PBEsol run on cubic AuCs (space group Pm-3m, cubic), ε_[001] = -1.2%, uniaxial finished: average volume per atom = 36.1 Å3/atom; vs experiment: unstrained AuCs (Pm-3m): volume 38.71 Å³/atom (diffraction)
MACE-MPA-0 (machine-learned potential) run on HfTiN2 (space group P-6m2) finished: average volume per atom = 10.6 Å3/atom